DFT (PBEsol) gives Al2GaN3 [I-4m2] a Hill shear modulus of 113.6 GPa, a VRH-averaged elastic modulus E of 286.0 GPa, a single-crystal elastic constant C11 of 388.8 GPa, a single-crystal elastic constant C12 of 50.74 GPa and a single-crystal elastic constant C13 of 155.8 GPa.

PET-MAD-S 1.6 (machine-learned potential) predicts that CaScSiH [P-6m2] has a Hill shear modulus of 28.52 GPa, a VRH-averaged elastic modulus E of 73.57 GPa, a polycrystalline Poisson's ratio ν (Hill average) of 0.290, a longitudinal sound speed in the polycrystalline material of 6.278 km/s, a shear sound speed (polycrystalline) of 3.416 km/s and a Debye temperature from elastic wave velocities of 422.3 K.

PET-OMat-S (machine-learned potential) gives CdHgSe2 [P-4m2] a Hill shear modulus of 14.56 GPa, a VRH-averaged elastic modulus E of 39.20 GPa, an energy relative to the composition-weighted average of HgSe and CdSe in their F-43m forms of 5.312 meV per atom, a polycrystalline Poisson's ratio ν (Hill average) of 0.346, a longitudinal sound speed in the polycrystalline material of 3.101 km/s and a shear sound speed (polycrystalline) of 1.504 km/s.

DFT (PBEsol) gives AlN2Sc [P-4m2] a Hill shear modulus of 58.11 GPa, a VRH-averaged elastic modulus E of 156.4 GPa, a single-crystal elastic constant C11 of 295.4 GPa, a single-crystal elastic constant C12 of 66.02 GPa and a single-crystal elastic constant C13 of 143.9 GPa.

PET-OMAD-S (machine-learned potential) predicts that rock-salt zirconium nitride has a Hill shear modulus of 134.1 GPa, a VRH-averaged elastic modulus E of 339.0 GPa, a single-crystal elastic constant C11 of 530.3 GPa, a single-crystal elastic constant C12 of 94.74 GPa, a single-crystal elastic constant C44 of 95.85 GPa and a polycrystalline Poisson's ratio ν (Hill average) of 0.265. As measured, it has a shear modulus of 153 GPa (rock salt, average shear modulus), a Young's modulus of 340 GPa (sound velocity), a C11 of 471 GPa (rock salt), a C12 of 88 GPa (295 K, neutron scattering), a C44 of 138 GPa (295 K, neutron scattering) and a Poisson's ratio of 0.22 (sound velocity).

PET-OMAD-S (machine-learned potential) predicts that C2TiZr [P4/mmm] has a Hill shear modulus of 145.1 GPa, a VRH-averaged elastic modulus E of 357.8 GPa, a highest zone-center phonon frequency of the computed cell of 632.5 cm^-1, an energy relative to the composition-weighted average of ZrC and TiC in their Fm-3m forms of 97.63 meV per atom, a polycrystalline Poisson's ratio ν (Hill average) of 0.233 and a longitudinal sound speed in the polycrystalline material of 8.381 km/s.

DFT (PBEsol) gives Cd3HgSe4 [P-43m] a Hill shear modulus of 14.64 GPa, a VRH-averaged elastic modulus E of 40.15 GPa, a highest zone-center phonon frequency of the computed cell of 182.8 cm^-1, an energy relative to the composition-weighted average of HgSe and CdSe in their F-43m forms of 3.702 meV per atom, a polycrystalline Poisson's ratio ν (Hill average) of 0.371 and a longitudinal sound speed in the polycrystalline material of 3.384 km/s.

DFT (PBEsol) gives zinc-blende BP [F-43m] a Hill shear modulus of 163.2 GPa, a VRH-averaged elastic modulus E of 370.6 GPa, a single-crystal elastic constant C11 of 346.2 GPa, a single-crystal elastic constant C12 of 80.86 GPa, a single-crystal elastic constant C44 of 187.7 GPa and a polycrystalline Poisson's ratio ν (Hill average) of 0.135. Measurements on it find a shear modulus of 136 GPa, a Young's modulus of 362 GPa (polycrystal, nanoindentation), a C11 of 315 GPa (zincblende), a C12 of 83 GPa (single crystal, picosecond interferometry at room temperature), a C44 of 160 GPa (293 K) and a Poisson's ratio of 0.19.